Task: estimate the r2SCANh result for calcite-type FeBO3.
Answer: a 4.614 Å and unit-cell parameter c 14.466 Å
Measurements on FeBO3 (R-3c) find a = 4.626, c = 14.493 Å (rhombohedral calcite structure, single crystal).

Task: estimate the SevenNet-0 (machine-learned potential) result for the cesium bismuth fluoride Cs2BiF6 (#225).
Answer: Hill-averaged shear modulus GH 3.40 GPa, Hill-averaged Young's modulus 9.04 GPa, second-order elastic constant C11 13.13 GPa, second-order elastic constant C12 6.70 GPa, second-order elastic constant C44 3.53 GPa and Poisson's ratio (Voigt–Reuss–Hill average) 0.330

Task: estimate the MS-PBEl result for an intermetallic TaCoNi2(100) slab (#119) (film thickness 3.6 Å).
Answer: work function Φ 4.19 eV

Task: estimate the r2SCAN+U result for AcFePuO6 (P312).
Answer: n-type DOS effective mass 14 m_0, effective density of states at the conduction band edge at room temperature 1.3e+21 per cm³, splitting between the lowest CB and the next like-spin CB 0.00 eV, effective mass (holes) 13 m_0, valence band DOS mass 12 m_0 and effective DOS Nv (T = 300 K) 1.1e+21 per cm³

Task: estimate the DFT-r2SCAN result for intermetallic BaZnAl (#187).
Answer: Im ε_inter at ħω = 3 eV 6.7 and Im ε_inter at ħω = 5 eV 5.4

Q: What does r2SCAN+U give for Cr2GeO4F2 (#62)?
A: The closest Ge–O contact distance is 1.76 Å and the closest Cr–F contact distance is 1.92 Å.

Task: estimate the TASK result for CuAlSnTe4 (I-4).
Answer: conduction-band effective mass 0.44 m_0

Task: estimate the DFT-r2SCAN result for intermetallic Ta14WSn (#65).
Answer: DOS at EF 1.06 per eV per atom